formula & symmetry & system & functional & calculated smallest direct gap [eV] & experiment \\
\hline
CsCl-type cesium auride & Pm-3m & under 4 GPa & B3LYP & 1.818 & - \\
CaGaGeH & P3m1 & - & HSE06 & 1.769 & - \\
antimony(III) telluride & R-3m & ultrathin sheet, 2-layer stack & HSE06 & 0.606 & - \\
type-VIII clathrate silicon & - & [001] axis strained uniaxially by +1.2% & HSE06@PBE & 1.939 & unstrained Si (phase not stated): smallest direct gap 3.4 eV (4 K) \\
Mg$_{3}$Zn$_{5}$O$_{8}$ & Pm & (001)-plane biaxial strain: +2%, cell clamped out of plane & PBE & 1.460 & - \\
greenockite (cadmium sulphide) & - & biaxially strained by -2.4% in the (0001) plane & PBEsol & 0.895 & unstrained CdS (greenockite, P63mc): band gap 2.4 eV \\
Cs$_{2}$Ge$_{2}$Cl$_{3}$Br$_{3}$ & P-4m2 & - & PBEsol & 0.444 & - \\
boron arsenide & F-43m & lattice parameters set to BP values & PBE+D3(BJ) & 3.601 & unstrained BAs (zinc blende, F-43m): smallest direct gap 4.12 eV (300 K, spectroscopic ellipsometry) \\
HgZn$_{5}$SeTe$_{5}$ & P3m1 & - & HSE06@PBE & 0.804 & - \\
rock salt lithium bromide & Fm-3m & - & LDA & 5.148 & band gap 7.9 eV \\
zinc blende gallium nitride & - & [111] axis strained uniaxially by -1.5% & GW (G0W0@PBE) & 2.591 & unstrained GaN (zincblende, F-43m): band gap 3.23 eV (direct, modulated photoreflectance) \\
MgZnCl$_{4}$ & - & ultrathin sheet & PBEsol & 4.678 & - \\
half-Heusler ScNiSb & - & biaxially strained by +1.5% in the (001) plane & vdW-DF-cx & 1.242 & - \\
SiAsCl & Ima2 & under 1 GPa & HSE06@PBE & 1.652 & - \\
3R-CuRhO$_{2}$ & - & biaxially strained by -0.8% in the (0001) plane & r2SCAN & 1.397 & - \\
geikielite (magnesium titanate) & - & - & r2SCANh & 4.926 & band gap 3.7 eV (geikielite) \\